Mg1 O6 Pd1 Sr3 (R-3c), hole carriers; r2SCAN with spin–orbit coupling; Seebeck coefficient α for a doping density of 1e+18/cm³ at 600 K 778 μV/K; Seebeck coefficient α for a doping density of 1e+19/cm³ at 600 K 579 μV/K; Seebeck coefficient α for a doping density of 1e+20/cm³ at 600 K 381 μV/K; Seebeck coefficient α for a doping density of 1e+21/cm³ at 600 K 183 μV/K
Nb2 Ru1 Ta3 (Imma); DFT-r2SCAN; shortest Ta–Ru distance 2.74 Å; shortest Ta–Nb distance 2.80 Å
C2 N2 Te3 (Pnma), biaxially strained by +1.2% in the (100) plane; HSEsol; calculated direct gap E_g,dir 2.282 eV
tetragonal BaTiO3 (P4mm), W(Ti) center; r2SCAN with HSE06 band edges (remark: further charges may be stable; By its imaginary polar vibration the perfect crystal would distort at 0 K, and these numbers are for the undistorted form); PL band width W(300 K) for hole capture by the +1 state 0.50 eV
RbMoO(PO4)Cl (P4/nmm); r2SCAN+U; distance to the convex hull 0.0 meV per atom; volumetric mass density 3.43 g cm⁻³
Br4 Rb1 S1 Ta1 (C2); r2SCAN+rVV10; distance to the convex hull 24 meV per atom; cohesive energy 3.94 eV per atom; volumetric mass density 4.81 g cm⁻³; DFT+SOC formation energy -1.336 eV per atom
Hf1 O7 P2 (P-1); DFT-r2SCAN; hole eff. mass (9° from a) 5.1 m_0; effective mass of holes at 3° to the c-axis 10 m_0; hole mass 8° off the (010) normal 14 m_0
Ac1 Cu1 P2 Zn1 (P3m1); DFT-r2SCAN; Zn 3d-band center vs. VBM (occupied states) -7.68 eV; P 3p electron count per atom (filled states) 4.2; P 3p-band center vs. VBM (occupied states) -3.20 eV
ordered InP0.25Sb0.75 (I222); PET-OMat-S (machine-learned potential); Voigt–Reuss–Hill shear modulus 21.32 GPa; Young's modulus (Voigt–Reuss–Hill average) 56.09 GPa; Poisson's ratio (Voigt–Reuss–Hill average) 0.315; v_L (polycrystal) 3.436 km s⁻¹; S-wave velocity of the polycrystalline material 1.785 km s⁻¹; θ_D from elastic constants 199.4 K
Ca6Pd2Ge (P31m); DFT-r2SCAN; electronic DOS in a window of about ±0.4 eV centered on the Fermi energy 0.553 states/eV per atom
Ga2 Se3 Te1 Zn1 (P1); rSCAN (remark: doubtful: it includes the strain energy of another functional's geometry); formation energy -0.69 eV per atom
K3OI(100) (Pm-3m) covered by WO3(001) (P4/nmm); r2SCAN+rVV10; interface separation energy 2.38 J/m^2; minimum interfacial distance 1.94 Å; interface dipole Δ 3.77 eV
Ba3 O9 Sn2 Zr1 (P-3m1); DFT-r2SCAN; ω_LO,max 739 1/cm
Ga4 La1 Sr1 (P6/mmm); DFT-r2SCAN; formation energy -0.72 eV per atom
Li1 O12 P4 Sm1 (C2/c); r2SCAN shifted to the HSE06 gap (remark: 4f levels left out); absorption threshold for vertical transitions at α = 1 μm⁻¹ 8.44 eV; calculated energy difference ΔE (absorption onset minus band gap) 0.32 eV; absorption threshold for vertical transitions at α = 10 μm⁻¹ 8.72 eV; direct-transition absorption coefficient α(589 nm) 0.00 per μm; photovoltaic efficiency limit of a 0.5 μm film from direct optical transitions 0.0 %
W2B (P3221); DFT-r2SCAN; formation energy -0.25 eV per atom; vs observed: W2B (tetragonal C16 CuAl2-type, I4/mcm): formation enthalpy -65.3 kJ/mol (298 K)
Fe4 Si3 Ti1 (P4/mmm); DFT-r2SCAN; electron DOS effective mass 9.1 m_0; N_c at 300 K 6.9e+20 per cm³; energy separation to the next conduction band 0.00 eV; effective mass (holes) 0.27 m_0; m_h* (DOS) 0.57 m_0; valence-band effective DOS at 300 K 1.1e+19 per cm³
YBO2Se (Cmc21), Se on O's site, site 4a at 0 0.12 0.52; r2SCAN with HSE06 band edges; full width at half maximum of the emission band at 300 K for electron capture at charge +1 0.60 eV
PdHg(101) (P4/mmm) covered by Ru(0001) (P63/mmc), coincidence cell 4; r2SCAN+rVV10; interface separation energy 3.02 J/m^2; minimum interfacial distance 2.61 Å; CPD 0.516 eV
Ag2 Hg1 Se4 Si1 (I-42m); DFT-HSE06; calculated minimum direct energy gap 1.00 eV; calculated E_g (with SOC) 0.91 eV
Ga16 Ru7 Sc6 (Fm-3m); DFT-r2SCAN; volume per atom 16.1 Å³ per atom
La3 Pt7 Rh2 (R-3m); DFT-r2SCAN; bulk resistivity times mean free path along the axis where the product is largest 34.1 ×10⁻¹⁶ Ω m²
alpha-Sr3(PO4)2 (R-3m); HSE06+D3; cell length a 5.339 Å; length of lattice vector c 19.617 Å; vs observed: a = 5.39 Å (single crystal, single-crystal diffraction)
Ge1 Ru1 Ti1 (Ima2), (110) slab, Ru-terminated, with Ti beneath; DFT-r2SCAN; work function φ 4.16 eV